| crystal | symmetry | case | method | remark | result | measured |
|---|---|---|---|---|---|---|
| RbLiMgSe2 | I-4m2 | - | MACE-MPA-0+D3(BJ) (machine-learned potential) | - | lowest optical phonon at the zone centre (negative if imaginary) 55.91 cm⁻¹ | - |
| MgZrIrMn | #216 | - | hybrid DFT (HSE06) | - | lowest optical phonon at the zone centre (negative if imaginary) 118.0 cm⁻¹ | - |
| MgZn2S3 | #156 | on the lattice of MgCd2S3 | PET-OMAD-S (machine-learned potential) | - | lowest optical phonon at the zone centre (negative if imaginary) 41.46 cm⁻¹ | - |
| ScGaAlN3 | I4mm | at 5 GPa | DFT (r2SCAN) | - | lowest optical phonon at the zone centre (negative if imaginary) 145.7 cm⁻¹; mean lattice thermal conductivity at 300 K 6.997 W/(m K); lattice thermal conductivity across the c axis at 300 K 7.987 W/(m K); lattice thermal conductivity along the c axis at 300 K 5.018 W/(m K); mean lattice thermal conductivity at 300 K with a single isotope of each element 7.010 W/(m K) | - |
| Mg3Pt2Au | #123 | -1.5% biaxial strain in the (110) plane | DFT (r2SCAN) | - | lowest optical phonon at the zone centre (negative if imaginary) 60.47 cm⁻¹ | - |
| HfZr2Pd4Ge2Si2 | #71 | - | PET-OMat-S (machine-learned potential) | - | lowest optical phonon at the zone centre (negative if imaginary) 63.65 cm⁻¹ | - |
| ZrAuZn2 | #123 | - | DFT (PBEsol) | - | lowest optical phonon at the zone centre (negative if imaginary) 86.31 cm⁻¹; resistivity from phonons at 300 K (in the basal plane) 29.32 μΩ cm; resistivity from phonons at 300 K (along c) 71.78 μΩ cm; electron-phonon coupling constant λ 0.989; electrons' mean free path at 300 K 2.734 nm | - |
| ZnSb2S | R3m | - | PET-OMAD-S+D3(BJ) (machine-learned potential) | - | lowest optical phonon at the zone centre (negative if imaginary) 35.35 cm⁻¹ | - |
| Zn3Pt6CoNi2 | #12 | - | MACE-MPA-0 (machine-learned potential) | - | lowest optical phonon at the zone centre (negative if imaginary) 34.05 cm⁻¹ | - |
| Ta7Cu6 | #166 | - | EAM (force field) | - | lowest optical phonon at the zone centre (negative if imaginary) 21.17 cm⁻¹ | - |
| Sc6AlN7 | #71 | +1.6% biaxial strain in the (001) plane | DFT (PBEsol) | - | lowest optical phonon at the zone centre (negative if imaginary) -114.4 cm⁻¹ | - |
| Lu2O3 | #62 | - | DFT (r2SCAN) | - | lowest optical phonon at the zone centre (negative if imaginary) 56.67 cm⁻¹; mean electronic relative permittivity 4.525; long-wavelength refractive index (mean over directions) 2.127 | Lu2O3 (C, Ia-3): refractive index 1.927 (at 589 nm); Lu2O3 (Ia-3): electronic permittivity 4 |
| In4TeSe2S | #8 | -4.5% biaxial strain in the (100) plane, other dimensions held | r²SCAN+D3(BJ) | - | lowest optical phonon at the zone centre (negative if imaginary) 40.18 cm⁻¹ | - |
| Fe2Co | #139 | - | HISS | - | lowest optical phonon at the zone centre (negative if imaginary) 252.5 cm⁻¹ | - |
| Hg2ZnSeTe2 | #44 | -3.6% uniaxial strain along [100] | SOGGA11 | - | lowest optical phonon at the zone centre (negative if imaginary) -31.48 cm⁻¹ | - |
| kesterite Cu2ZnSnSe4 | #82 | - | DFT (r2SCAN) | - | lowest optical phonon at the zone centre (negative if imaginary) 60.95 cm⁻¹; mean lattice thermal conductivity at 300 K 7.060 W/(m K); lattice thermal conductivity across the c axis at 300 K 6.982 W/(m K); lattice thermal conductivity along the c axis at 300 K 7.214 W/(m K); mean lattice thermal conductivity at 300 K with a single isotope of each element 7.130 W/(m K) | thermal conductivity 3.3 W/(m K) (300 K), thermal conductivity 3.75 W/(m K) (at slightly above 300 K, on a pressed powder) |
| Sc5C3N | #186 | +1.5% shear strain between [0001] and [1-100] | MACE-MPA-0 (machine-learned potential) | - | lowest optical phonon at the zone centre (negative if imaginary) 60.62 cm⁻¹ | - |
| HfMoSi2C4 | #156 | +2% biaxial strain in the (0001) plane | SevenNet-l3i5 (machine-learned potential) | - | lowest optical phonon at the zone centre (negative if imaginary) 59.59 cm⁻¹ | - |
| Ni2CuAl3 | #65 | at 5 GPa | PET-OMat-S (machine-learned potential) | - | lowest optical phonon at the zone centre (negative if imaginary) 81.06 cm⁻¹ | - |
| CoPdAgIn | #47 | - | CHGNet 0.3.0 (machine-learned potential) | doubtful: it relaxed to a cell whose proportions differ from the given one's by over 8% | lowest optical phonon at the zone centre (negative if imaginary) 104.6 cm⁻¹ | - |
| GeBiTe3 | #148 | - | rVV10 | - | lowest optical phonon at the zone centre (negative if imaginary) 27.23 cm⁻¹ | - |
| LiY2AuO2Te2 | #115 | +2.4% uniaxial strain along [100] | DFT (PBEsol) | - | lowest optical phonon at the zone centre (negative if imaginary) 35.00 cm⁻¹ | - |
| TiMoNi | #107 | - | DFT (PBEsol) | - | lowest optical phonon at the zone centre (negative if imaginary) 155.3 cm⁻¹; resistivity from phonons at 300 K (in the basal plane) 26.94 μΩ cm; resistivity from phonons at 300 K (along c) 30.36 μΩ cm; electron-phonon coupling constant λ 0.420; electrons' mean free path at 300 K 5.084 nm | - |
| InGaAl2Sb4 | #8 | - | DFT (PBEsol) | - | lowest optical phonon at the zone centre (negative if imaginary) 36.69 cm⁻¹ | - |
| BiSbAlS4Cl | #8 | on the lattice of BiSbAlS4Br | SevenNet-l3i5+D3(BJ) (machine-learned potential) | - | lowest optical phonon at the zone centre (negative if imaginary) 34.72 cm⁻¹ | - |
| Pb2SiGe3 | #156 | - | hybrid DFT (HSE06) | - | lowest optical phonon at the zone centre (negative if imaginary) 31.40 cm⁻¹ | - |
| ZrSi3CGe3 | #160 | - | DFT (r2SCAN) | - | lowest optical phonon at the zone centre (negative if imaginary) 56.58 cm⁻¹ | - |
| Sc2SnAs | #166 | - | SevenNet-0 (machine-learned potential) | - | lowest optical phonon at the zone centre (negative if imaginary) 88.35 cm⁻¹ | - |
| Hg3Mg3S5Te | #156 | on the lattice of Cd3Mg3S5Te | MACE-MPA-0 (machine-learned potential) | - | lowest optical phonon at the zone centre (negative if imaginary) 13.85 cm⁻¹ | - |
| PdNi2AgCu2 | #65 | - | DFT (r2SCAN) | - | lowest optical phonon at the zone centre (negative if imaginary) -62.67 cm⁻¹ | - |
| TiAgCu4 | #216 | +3% shear strain between [001] and [110] | DFT (PBEsol) | - | lowest optical phonon at the zone centre (negative if imaginary) 92.99 cm⁻¹ | - |
| InSe | #12 | -1.5% biaxial strain in the (100) plane | PET-MAD-S 1.6+D3(BJ) (machine-learned potential) | doubtful: it relaxed to a cell whose proportions differ from the given one's by over 8% | lowest optical phonon at the zone centre (negative if imaginary) 57.35 cm⁻¹ | - |